Calculated properties

According to r²SCAN+U, MnCrTiO6 (P42nm) has an electrons per atom (filled shells, Mn 3d) of 4.7, a band centre from the valence band top (filled shells, Mn 3d) of -4.63 eV, an electrons per atom (filled shells, Cr 3d) of 3.9, a band centre from the valence band top (filled shells, Cr 3d) of -3.37 eV, an electrons per atom (filled shells, Ti 3d) of 1.8 and a band centre from the valence band top (filled shells, Ti 3d) of -4.03 eV.
According to r2SCAN meta-GGA, Cu in dilute solid solution in Ir₅Os₂Re₂Ru₃ (Amm2) has a heat of solution of Cu of 0.74 eV, a heat of solution of Cu at saturation of 0.74 eV and a change of volume by one atom of Cu of -1.5 Å³.
According to r²SCAN+rVV10, In₂Sc₃Te₆ (C2/m) has a permittivity at 633 nm (ε1) of 16 and a permittivity at 633 nm (ε2) of 9.3.
According to r²SCAN+rVV10, Pd₂B(110) on Al₄SiC₄(101̄0) (remark: this method failed a lab check: work of separation) has a work of separation of 2.39 J/m².
According to r²SCAN+rVV10, Cd₂Cl₆Ge (P3̄1m) has an exfoliation energy of 11.7 meV/Å², an exfoliation energy of 50 meV/atom, an exfoliation energy from a better stacking of 12.0 meV/Å² and a layer ionisation energy of 7.26 eV.
According to DFT (PBEsol), F₃O₃Rb₃W (R3) has a mean electronic relative permittivity of 2.538, a long-wavelength refractive index (mean over directions) of 1.593 and a birefringence (extraordinary less ordinary index) of -0.065.
According to r2SCAN meta-GGA, SrAgF4 (I41/a) has a hole mass (in the ab plane) of 13 m_e.
According to r2SCAN meta-GGA, FO₃RbU (P2₁/m) has an energy above hull of 0.0 meV/atom, a cohesive energy of 5.82 eV/atom, a density of 6.48 g/cm³ and a formation energy with spin-orbit coupling of -3.239 eV/atom.
At the DFT (PBEsol) level, Au2SnBi (P-6m2) shows a mean Fermi velocity of 8.285 10⁵ m/s and an energy relative to the Cm structure of 16.33 meV/atom.
According to r²SCAN+rVV10, ordered CsI₀.₂₅Br₀.₇₅ (Cmmm) has a nearest neighbours (Cs–Br) of 3.58 Å and a nearest neighbours (Cs–I) of 3.76 Å.
According to r²SCAN+rVV10, ordered InBr₀.₂₅Cl₀.₇₅ (Pmn2₁) has a calculated band gap of 2.27 eV.
According to r2SCAN meta-GGA, SiTi (Cmcm) (elements: metals) has an energy of the cheapest swap of two unlike atoms of 4.95 eV.
At the r2SCAN meta-GGA level, AuGa₄Pd (P4/mmm) shows an energy of formation of -0.34 eV per atom.
At the r²SCAN with HSE06 band edges level, the Li_Sr defect in FO₅SeSrV (Pbca) (in the growth limit that most favours this defect) (remark: further charges may be stable) shows a formation energy with Fermi level in mid gap of 1.18 eV.
At the r²SCAN with spin–orbit coupling level, free holes in BiS₃Y (P2₁/m) shows a Seebeck coefficient at 300 K (doping 1e+18 per cm³) of 484 μV/K, a Seebeck coefficient at 300 K (doping 1e+19 per cm³) of 287 μV/K, a Seebeck coefficient at 300 K (doping 1e+20 per cm³) of 110 μV/K and a Seebeck coefficient at 300 K (doping 1e+21 per cm³) of 31 μV/K.
At the r2SCAN meta-GGA level, CuF₆Ru (P1̄) shows an energy above hull of 0.0 meV/atom, a cohesive energy of 3.87 eV/atom and a density of 4.67 g/cm³.
According to r2SCAN meta-GGA, F₆GaNaSn (P312) (remark: without LO-TO splitting) has a top optical phonon of 522 cm⁻¹.
At the r²SCAN+rVV10 level, a W(110) coating on rhombohedral trifluoride-structured AlF₃(011̄2) (remark: this method failed a lab check: a work of adhesion's change between two substrates) shows a work of separation of 0.59 J/m², a work of adhesion (at most twice the metal's surface energy) of 0.59 J/m² and a contact angle of 148 degrees.
At the HSE06 hybrid DFT level, a neutral Rh vacancy (site 1 of 3) in Sr2Rh4Sn3Bi (P-4m2) (30-atom cell) shows a density of states within about 0.4 eV of the Fermi level of 0.413 states/eV per atom.
At the r2SCAN meta-GGA level, CsGdO₂ (R3̄m) shows a distance to the next valence band of its spin of 0.00 eV.
According to r2SCAN meta-GGA, Ca2MgZn5 (Cmcm) has a resistivity times mean free path along worst axis of 22.1 ×10⁻¹⁶ Ω m².
According to r²SCAN+U, O₁₂Ti₆V (P1̄) has an energy above hull of 36 meV/atom and a density of 4.54 g/cm³.
According to r²SCANh, cubic Na₂O₄W has a volume of 13.3 Å³ per atom. In the lab, Na2O4W (Fd-3m) shows a volume of 13.59 Å³/atom (298 K, diffraction).
According to r2SCAN meta-GGA, B₂CoFe (P2₁/m) has a net moment of 0.00 μB per atom.
At the r2SCAN meta-GGA level, FeIrRh₂ (I4̄m2) shows a sizes of spin moments (with spin-orbit coupling, Fe) of 3.25 μB.
According to r2SCAN meta-GGA, melilite-type Ba₂Ge₂OS₆Zn has a density of 3.82 g/cm³, an energy above competing phases of -19 meV/atom and a cohesive energy of 4.29 eV/atom. Experiment gives it a density of 3.74 g/cm³ (tetragonal, experimental, direct measurement).
At the r2SCAN meta-GGA level, CLaRu₂Zn₂ (P4/mmm) shows a mean Bader charge (La) of 1.55 e, a mean Bader charge (Ru) of -0.10 e, a mean Bader charge (Zn) of -0.14 e and a mean Bader charge (C) of -1.06 e.
According to r2SCAN meta-GGA, AsPtSr (P6₃/mmc) has a width of hyperbolic range of 0.77 eV and a mean interband ε2 from 800 to 2500 nm of 9.4.
At the r²SCAN+rVV10 level, Cl₆CsHgTl (P312) shows a volume of 34.3 Å³ per atom.
At the r2SCAN meta-GGA level, H₃LaPd₂ (Cc) shows a volume of 13.2 Å³ per atom.
At the r²SCAN+rVV10 level, GdTaO₄(001) on AlN(112̄0) shows a work of separation of 3.14 J/m², a shortest distance across of 1.77 Å and an interface dipole of 0.776 eV.
At the r2SCAN meta-GGA level, As₂MoSc₆ (P6̄2m) shows a nearest neighbours (Sc–Mo) of 2.70 Å and a nearest neighbours (Sc–As) of 2.81 Å.